Computed values

We ran DFT-r2SCAN on RbIF4 (C2/c) and found that its electrons per atom (filled shells, Rb 4p) is 6.0, its band centre from the valence band top (filled shells, Rb 4p) is -8.94 eV, its electrons per atom (filled shells, I 5p) is 3.0, its band centre from the valence band top (filled shells, I 5p) is -3.33 eV, its electrons per atom (filled shells, F 2p) is 5.5 and its band centre from the valence band top (filled shells, F 2p) is -3.72 eV. When the (010) surface of ScPdGa2 (Cmcm) (ending in Sc over 2 Ga) is calculated with DFT-r2SCAN, the outer atoms move out from slab middle (Sc) is -0.21 Å. As measured, the interface of HfO2 with GaAs has a valence band offset of 2.1 eV (GaAs's edge is the higher, photoemission) and a conduction band offset of 1.9 eV (in size). When cubic GaAs(100)/tetragonal HfO2(001) is calculated with r²SCAN+rVV10 with HSE06 band edges, the valence offset (film less substrate) is 4.57 eV and the conduction offset (film less substrate) is -0.429 eV. We ran r²SCAN+rVV10 on amorphous Ga9Se82S9 (remark: a learned potential made the glass) and found that its density is 4.15 g/cm³. When BaNiSi (Pnma) is calculated with DFT-r2SCAN, the quadrupole coupling size (Ni) is 12.4 MHz, the highest NQR line (Ni) is 6.44 MHz, the field gradient Vzz (Si) is -4.40 ×10²¹ V/m² and the field gradient's asymmetry (Si) is 0.93. In experiments on SrNbO2N (alloy, I4/mcm), the band gap is 1.9 eV (optical absorption edge). When SrNbO2N (strontium niobium oxynitride) (I4cm) is calculated with DFT-HSE06, the calculated band gap is 2.74 eV. We ran DFT-r2SCAN on SnMg7 (P-6m2) and found that its permittivity at 633 nm (ε1) is -34 and its permittivity at 633 nm (ε2) is 18. When a sulfur vacancy in ordered WSe0.5S1.5 (P-6m2) (Wyckoff position 2g (0, 0, 0.31)) is calculated with r²SCAN+rVV10 with HSE06 band edges, the unpaired electrons (charge 0) is 0.00, the unpaired electrons (charge -1) is 1 and the unpaired electrons (charge -2) is 0.00. We ran r²SCAN with HSE06 band edges on a native silicon interstitial in thortveitite (scandium disilicate) (C2/m) (growth conditions giving the lowest defect formation energy) (remark: further charges may be stable) and found that its formation energy with Fermi level in mid gap is 3.27 eV. When HfSe2 (hafnium diselenide) (R-3m) (biaxial ε∥ = -1.5%, (0001) plane) is calculated with rev-vdW-DF2, the volume is 25.2 Å³ per atom. When Cr2O5 (dichromium pentoxide) (Pmmn) (calculated at 600 K) is calculated with r²SCAN+U+rVV10, the lattice thermal conductivity (a) is 3.9 W/(m K). When electrons in orthorhombic arsenic pentoxide is calculated with HSE06 with spin–orbit coupling, the highest power factor over relaxation time (600 K) is 7.2 ×10¹⁰ W/(m K² s) and the highest power factor over relaxation time (900 K) is 13 ×10¹⁰ W/(m K² s).